First-principles data

Pd3Au (I4/mmm), -0.75% biaxial strain in the (100) plane by HSE06 -> lowest Γ-point phonon frequency excluding acoustic modes (imaginary reported as negative) 116.6 cm⁻¹
C15H17NO3 (P21) by r²SCAN+rVV10 -> mean atoms-in-molecules (AIM) basin volume for C 9.1 Å^3, mean atoms-in-molecules (AIM) basin volume for H 6.4 Å^3, mean atoms-in-molecules (AIM) basin volume for O 13.6 Å^3, mean atoms-in-molecules (AIM) basin volume for N 15.9 Å^3
Ba2SrSeO6 (Fm-3m), keeping the Ba2CaSeO6 lattice by HSE06 -> theoretical minimum direct energy gap 5.333 eV
LiTl2PaTe4 (P2/m) by r²SCAN+rVV10 -> mean atoms-in-molecules (AIM) basin volume for Li 4.3 Å^3, mean atoms-in-molecules (AIM) basin volume for Tl 31.7 Å^3, mean atoms-in-molecules (AIM) basin volume for Pa 22.4 Å^3, mean atoms-in-molecules (AIM) basin volume for Te 43.2 Å^3
C13H10ClNO (P21) by r²SCAN+rVV10 -> electric field gradient (EFG) V_zz at oxygen nuclei -13.9 ×10²¹ V/m², η of the EFG at O 0.32, modulus of the oxygen nuclear quadrupole coupling e²Qq/h 8.60 MHz, maximum oxygen nuclear quadrupole resonance (NQR) frequency 2.53 MHz, electric field gradient (EFG) V_zz at nitrogen nuclei -6.89 ×10²¹ V/m², η of the EFG at N 0.46
Sc8CoAu2 (C2/m) by r2SCAN -> elastic stiffness C46 2.6 GPa
LiGdOS (P4/nmm) by r2SCAN -> modulus of the gadolinium nuclear quadrupole coupling e²Qq/h 429 MHz, maximum gadolinium nuclear quadrupole resonance (NQR) frequency 215 MHz, electric field gradient (EFG) V_zz at oxygen nuclei 0.95 ×10²¹ V/m², η of the EFG at O 0.00, modulus of the oxygen nuclear quadrupole coupling e²Qq/h 0.585 MHz, maximum oxygen nuclear quadrupole resonance (NQR) frequency 0.176 MHz
FePO4 (P-1) by r²SCAN+U -> Weiss temperature θ_W -111 K; vs experimental value: FePO4 (trigonal, P3121): Curie-Weiss temperature -60 K
monoclinic hafnium(IV) oxide (P21/c), C_O–C_O by HSE06 (remark: C_O–C_O(+8) may not be converged; the host may rearrange around C_O–C_O(+8); a level of C_O–C_O may be missing) -> total magnetization for charge state q = +8 0 Bohr magnetons
C3H12Ag2Br2N6S3 (P2/c) by r²SCAN+rVV10 -> nearest-neighbour N–H distance 1.01 angstrom, nearest-neighbour C–N distance 1.32 angstrom, nearest-neighbour C–S distance 1.72 angstrom, nearest-neighbour H–Br distance 2.38 angstrom, nearest-neighbour Ag–S distance 2.46 angstrom
a-Si24.6Mg6.8Ba4.4Al4O48.2N12.1 by r²SCAN+rVV10 (remark: a learned potential made the glass) -> ρ 3.11 g cm⁻³
Ge4RuP4 (P1) by HSE06 (remark: without LO-TO splitting) -> highest optical phonon frequency at Γ 431 cm⁻¹
Ti4VN5 (C2/m) by HSE06 -> theoretical energy gap 0.0 eV
Co2Ge3 (C2/c), (010) surface by r2SCAN -> specific surface energy 1.1 J/m2
Ta3NbPd8 (C2/m) by PBEsol -> lowest Γ-point phonon frequency excluding acoustic modes (imaginary reported as negative) 97.44 cm⁻¹
β-beryllium monoxide, -3% uniaxial deformation along [100] by HSE06+BSE -> binding energy of the first direct exciton 0.687 eV, E_opt (first bright exciton) 8.592 eV, refractive index n at 589 nm with electron-hole interaction 1.754; vs experimental value: unstrained BeO (hexagonal, P63mc): refractive index 1.72 (at 589 nm); unstrained BeO (wurtzite, P63mc): exciton binding energy 175 meV
FeCoPtNi (Pmmm), +1% uniaxial deformation along [010] by PBEsol -> longest Fe–neighbour distance in the first coordination sphere 2.587 angstrom, average Poisson strain -0.367 %
Y3Te2Se2 (C2/m) by r²SCAN+rVV10 -> shear modulus G 31.0 GPa, Young's modulus (Y) 77.2 GPa, Poisson's ratio σ 0.24, mass density 5.51 g cm⁻³, bulk modulus under hydrostatic loading 50.3 GPa, elastic anisotropy index Aᵁ 0.78
vacancy-ordered double perovskite dicesium tin hexaiodide by revPBE -> volume per atom 56 Å^3/atom; vs experimental value: volume 43.67 Å³/atom (293 K, diffraction)
Nb6VZn (I4/mmm) by PET-OMat-S (machine-learned potential) (remark: without LO-TO splitting) -> highest optical phonon frequency at Γ 226 cm⁻¹
Ba2InSbO6 (Fm-3m), (110) surface, top layer 2 O, then Ba2InSbO2, from the bulk band edges by r2SCAN -> valence band maximum below the vacuum level 6.4 eV
Ag15Nb2V3S20 (P-42m) by r²SCAN+rVV10 shifted to the HSE06 gap -> theoretical absorption onset energy minus bandgap 0.39 eV, threshold energy for direct absorption of 10 per micrometer 2.55 eV, direct optical absorption coefficient α at λ = 589 nm 0.13 per μm, ideal solar conversion efficiency of a 0.5 micron thick PV cell without phonon-assisted absorption 15.6 %
Mn2WAl (Fm-3m) by r2SCAN -> shear modulus G 80 GPa, Young's modulus (Y) 204 GPa
Ca2Sn(100) covered by Ni3Si(100) by r²SCAN+rVV10 with HSE06 band edges (remark: this method failed a lab check: a barrier's change between two metals on one substrate) -> Φ_Bn 0.0854 eV, Φ_Bp 0.294 eV
CaPd2Al3 (P6/mmm) by r2SCAN -> reflectance (λ = 450 nm) 44 %, reflectance (λ = 550 nm) 50 %, reflectance (λ = 633 nm) 58 %, reflectance (λ = 650 nm) 64 %
ScPSe4 (P-1), electrons as charge carriers by r²SCAN+SOC (remark: The undoped crystal's own electrons and holes change the coefficient by 10 μV/K or more up to 10¹⁸ per cm³ at 900 K, and the second set's often at heavier doping and lower temperature too. Those values hang on the gap, and on giving electrons and holes the same relaxation time. r2SCAN usually makes a gap too narrow. HSE06 gives these bands a gap of 1.72 eV) -> S at carrier concentration 1e+18 cm⁻³ and T = 600 K -614 μV/K, S at carrier concentration 1e+19 cm⁻³ and T = 600 K -416 μV/K, S at carrier concentration 1e+20 cm⁻³ and T = 600 K -222 μV/K, S at carrier concentration 1e+21 cm⁻³ and T = 600 K -62 μV/K
P63mc ZnS(10-10) [4H polytype] on Fm-3m NaBr(110) by r²SCAN+rVV10 -> work per unit area to separate the interface into two free surfaces 0.36 J/m2, minimum distance across the interface d_min 2.55 angstrom, interface dipole Δ 1.07 eV
GaCl4 (C2/m) by r²SCAN+rVV10 -> ΔE_hull 6 meV/atom, cohesive energy E_c 2.78 eV per atom, mass density 2.52 g cm⁻³
Mg4In3Bi2 (P-1) by r²SCAN+rVV10 -> unscreened Drude plasma energy 5.47 eV, lowest bare plasma energy over all polarisations 4.76 eV, lowest plasmon energy ħω_pl 11.85 eV, Q_LSP (−ε′/ε″) at 633 nm 1.0, total solar absorptance of an opaque surface 22 %, daylight transmission at 10 nm thickness 16 %
Rb2CdVCl6 (Fm-3m) by r²SCAN+U+rVV10 -> theoretical E_g (direct) 2.04 eV
Ca2AlCrO5 (Ima2) by r²SCAN+U -> elastic stiffness C11 251 GPa, elastic stiffness C12 109 GPa, elastic stiffness C13 73.0 GPa, elastic stiffness C22 276 GPa, elastic stiffness C23 96.7 GPa, elastic stiffness C33 260 GPa
ScPb2TaO6 (P4/mmm) by r2SCAN (remark: doubtful) -> CBM effective mass 0.47 m_0